Simulation summary

Within r²SCAN, Fe15GaGe4 [P4/mmm] is found to have a total magnetic moment per atom of 1.9 Bohr magnetons per atom. monoclinic PtFe2 [No. 12] was studied in r²SCAN, where its total magnetic moment per atom equals 2.1 Bohr magnetons per atom. YSc [P-3m1] was studied in r²SCAN, where its total magnetic moment per atom equals 0.7 Bohr magnetons per atom. trigonal Cd2EuP2 [No. 164] was studied in vdW-DF3-opt2, where its total magnetic moment per atom equals 1.4 Bohr magnetons per atom. Measurements on it find a saturation moment per atom of 1.38 μB (trigonal CaAl2Si2-type, 1.8 K, magnetometry). Within r²SCAN+rVV10, tetragonal Bi6Mn2CrCa15N6 [No. 123] is found to have a total magnetic moment per atom of 0.0 Bohr magnetons per atom. Th2Zn17-type Zn17Dy2 was studied in r²SCAN (remark: 4f moments left out), where its total magnetic moment per atom equals 0.0 Bohr magnetons per atom. MnNi5 [Cmmm] was studied in OFR2, where its total magnetic moment per atom equals 1.1 Bohr magnetons per atom. Within r²SCAN+U, Ba2FeF6 [Cmce] is found to have a total magnetic moment per atom of 0.4 Bohr magnetons per atom. Within r²SCAN, orthorhombic HfIr2Si [No. 63] is found to have a total magnetic moment per atom of 0.0 Bohr magnetons per atom. Within HSE06, tetragonal AgTmS2 [No. 109] (remark: 4f moments left out) is found to have a total magnetic moment per atom of 0.0 Bohr magnetons per atom. Within r²SCAN+U, orthorhombic FeBa2O4 [No. 62] is found to have a total magnetic moment per atom of 0.0 Bohr magnetons per atom. cubic SnPtMgLi [No. 216] was studied in r²SCAN+rVV10, where its total magnetic moment per atom equals 0.0 Bohr magnetons per atom.